{"formula": "K2H2Se", "sg": "C2/c", "xc": "r²SCAN", "E_hull [meV/atom]": 0.0, "E_coh [eV per atom]": 2.56, "density [g cm⁻³]": 2.32}
{"formula": "Ce6US12", "sg": "R-3", "xc": "r2SCAN+rVV10", "ρ × λ (worst axis) [×10⁻¹⁶ Ω m²]": 433, "transport spin polarisation [%]": 100}
{"formula": "RaCs2I4", "sg": "C2/m", "xc": "r2SCAN+rVV10", "E_hull [meV/atom]": 57, "E_coh [eV per atom]": 3.15, "density [g cm⁻³]": 4.60, "heat of formation with spin-orbit effects included [eV per atom]": -1.843}
{"formula": "Ga2Pt2ZrSr", "sg": "P-3m1", "xc": "r²SCAN", "volume per atom [A^3/atom]": 21}
{"formula": "AuBGeS4", "sg": "I-4", "case": "lattice fixed to that of AgBGeS4", "xc": "GGA-PBEsol", "C13 [GPa]": 55.06, "C33 [GPa]": 83.21, "C44 [GPa]": 17.25, "Hill-averaged Poisson ratio": 0.354, "longitudinal wave velocity of the polycrystalline aggregate [km/s]": 4.140, "polycrystalline transverse sound velocity [km/s]": 1.970}
{"formula": "Mo3Ta2", "sg": "I4/mmm", "case": "lattice fixed to that of W2Mo3", "expt.": "unstrained Mo0.6Ta0.4 (alloy, Im-3m): resistivity = 21.2 μΩ cm (273 K, dc four-probe)", "xc": "GGA-PBEsol", "lowest optical-branch frequency at the BZ center (negative for an imaginary mode) [1/cm]": 99.49, "ρph(300 K) in the ab plane [μΩ-cm]": 4.151, "phonon contribution to the c-axis resistivity at 300 K [μΩ-cm]": 5.040, "e-ph coupling constant": 0.273, "electronic MFP λe (T = 300 K) [nm]": 19.02}
{"formula": "Cs3FeSe3", "sg": "Cmce", "xc": "r2SCAN+rVV10", "remark": "has imaginary modes; without LO-TO splitting", "highest optical phonon frequency at Γ [1/cm]": 276}
{"formula": "Fm-3m HfO2(110) on Fm-3m CaO(100)", "xc": "r2SCAN+rVV10", "ideal work of separation [J m⁻²]": 1.94, "closest atomic contact across the interface [Å]": 2.24, "potential step due to the interface dipole [eV]": 1.98}
{"formula": "SnHgCu2Se2S2", "sg": "C2", "case": "(100) facet, outermost layer half a plane of Cu, subsurface SeS", "xc": "r²SCAN", "perpendicular relaxation of the outermost copper atoms away from the slab's central plane [Å]": -1.14}
{"formula": "PtNa2H6", "sg": "Fm-3m", "case": "Na self-interstitial", "xc": "HSE", "(0/+) level relative to the valence band maximum [eV]": 4.48, "(0/+) level's depth below the conduction band minimum [eV]": 0.13}
{"formula": "Mg2Si2As3P", "sg": "C2", "case": "at 600 K", "xc": "r²SCAN", "κ_lat [W/m·K]": 7.9, "lattice contribution to thermal conductivity in the isotopically pure limit [W/m·K]": 7.9, "lattice thermal conductivity at a grain size of 100 nm [W/m·K]": 4.0, "lattice contribution to the thermal diffusivity [mm²/s]": 4.5, "ρc_v [MJ/(m³ K)]": 1.76, "heat-capacity-weighted anharmonic linewidth-to-frequency ratio in percent": 1.6}
{"formula": "AuRb5I4", "sg": "I4/mmm", "case": "under biaxial strain of +1.5% in the (001) plane, other dimensions fixed", "xc": "r²SCAN", "lowest optical-branch frequency at the BZ center (negative for an imaginary mode) [1/cm]": 13.92, "⟨ε∞⟩": 2.748, "n∞ (orientational average)": 1.658, "birefringence Δn (ne − no)": -0.001}
{"formula": "Al2EuGe2", "sg": "P-3m1", "expt.": "saturation moment per atom = 1.4 μB (trigonal CaAl2Si2-type, single crystal, 2 K, isothermal magnetization)", "xc": "r²SCAN", "magnetic moment [μ_B/atom]": 1.4}
{"formula": "MnCu12Ga3", "sg": "P4/mmm", "xc": "r²SCAN", "average QTAIM charge of Mn [e]": 0.70, "average QTAIM charge of Cu [e]": -0.12, "average QTAIM charge of Ga [e]": 0.24}
{"formula": "Al2Pd3Ti4", "sg": "C2/m", "xc": "r²SCAN", "remark": "metallic, and in good metals electrons carry most of the heat", "bulk-to-shear modulus ratio": 3.04, "longitudinal speed of sound [km/s]": 5.50, "shear sound velocity [km/s]": 2.63, "average acoustic velocity [km/s]": 2.96, "θ_Debye [K]": 354, "κ_min [W/m·K]": 0.96}
{"formula": "AmBiBa2O6", "sg": "C2/m", "xc": "r²SCAN", "average QTAIM charge of Ba [e]": 1.59, "average QTAIM charge of Bi [e]": 2.01, "average QTAIM charge of Am [e]": 2.35, "average QTAIM charge of O [e]": -1.26}
{"formula": "InZn2Gd2", "sg": "P4/mbm", "xc": "HSE", "DOS near EF (about ±0.2 eV) [states/eV per atom]": 0.441, "spin polarization P close to the Fermi level [%]": -31.31, "largest local spin magnetic moment μ_spin [μB]": 7.317}
{"formula": "Al6IrCa", "sg": "P4/mmm", "xc": "r²SCAN", "ΔHf [eV per atom]": -0.5}
{"formula": "Bi2PtNaCs", "sg": "Cmcm", "xc": "r2SCAN+rVV10", "absolute value of the nuclear quadrupole coupling constant of sodium [MHz]": 2.75, "highest ν_NQR(Na) [MHz]": 1.40, "Vzz at the Bi nucleus [×10²¹ V/m²]": 52.9, "EFG asymmetry parameter η at the Bi site": 0.19, "absolute value of the nuclear quadrupole coupling constant of bismuth [MHz]": 540, "highest ν_NQR(Bi) [MHz]": 89.7}
{"formula": "ilmenite FeTiO3", "sg": "R-3", "xc": "GGA-PBEsol", "calculated band gap Eg [eV]": 0.0}
{"formula": "ordered Mg0.25Hg0.25Zn0.5S", "sg": "R3m", "xc": "r2SCAN0+SOC", "calculated band gap Eg [eV]": 2.9}
{"formula": "cubic Li2Se(110) with an α-MoGe2(001) overlayer", "xc": "r2SCAN+rVV10", "remark": "this method failed a lab check: work of separation", "ideal work of separation [J m⁻²]": 0.78}
{"formula": "CrInSe2", "sg": "R3m", "xc": "r²SCAN", "nearest-neighbour bond length d(Cr–Se) [Å]": 2.56, "nearest-neighbour bond length d(In–Se) [Å]": 3.19}
{"formula": "Rb11O5Br", "sg": "C2/m", "xc": "r2SCAN+rVV10", "average QTAIM charge of Rb [e]": 0.75, "average QTAIM charge of O [e]": -1.48, "average QTAIM charge of Br [e]": -0.84}